DFT results

We ran DFT-HSE06 on Ga3P2Sb (space group #119) (at p = 6 GPa) and found that its calculated energy gap is 1.35 eV. Experimentally, Ga3P2Sb (alloy, F-43m) has a band gap of 1.7 eV (film, spectroscopic ellipsometry).
We ran DFT-HSE06 on Y2ScTe4 (space group #12) and found that its calculated energy gap is 0.14 eV.
We ran DFT-HSE06 on CsCu2F4 (space group I41/a) and found that its calculated energy gap is 0.00 eV.
We ran DFT-HSE06 on CsLi2P (space group #166) and found that its calculated energy gap is 1.32 eV.